Simulation summary

Compound	Symmetry	System	Method	Average volume per atom [Å³/atom]	experimental value
Ni₂BaN₂O₈	R3̄	-	GGA-PBEsol	10.5	-
Ba2SrI5Br	Pm	-	r2SCAN+rVV10	39.0	-
Ru₃B	P6̄m2	-	r2SCAN meta-GGA	11.8	-
KGaSn2Se6	P1	-	r2SCAN+rVV10	29.7	-
SrTl2P2	R-3m	-	r2SCAN meta-GGA	27.9	-
RhSbAs	P2₁3	-	GGA-PBE	20.1	-
IrThI	P3̄m1	-	r2SCAN+rVV10	30.6	-
CoTl₃Cl₅	I4/mcm	-	r2SCAN+U+rVV10	27.2	volume = 28.62 Å³/atom (diffraction)
zinc-blende CdS	F-43m	-	GGA-PBEsol	24.8	volume = 24.81 Å³/atom (diffraction)
2H-SiC	P6₃mc	-	SCAN	10.3	volume = 10.34 Å³/atom (diffraction)
AlLiSi	F4̄3m	at 2.5 GPa	r2SCAN meta-GGA	16.6	AlLiSi (F-43m) at ambient pressure: volume = 17.38 Å³/atom (diffraction)
Hf₂SrO₄F₂	C2/c	-	r2SCAN meta-GGA	12.7	-
HfTi3Ni4Sn4	P-43m	-	GGA-PBEsol	17.2	-
TaTlF₆	Fm3̄m	-	r2SCAN0	26.3	-
Nowotny–Juza ZnLiP	-	at 12 GPa	PBEsol+D3(BJ)	13.0	ZnLiP (F-43m) at ambient pressure: volume = 16.08 Å³/atom (diffraction)
GaAuLa	P6₃/mmc	-	GGA-PBEsol	22.8	-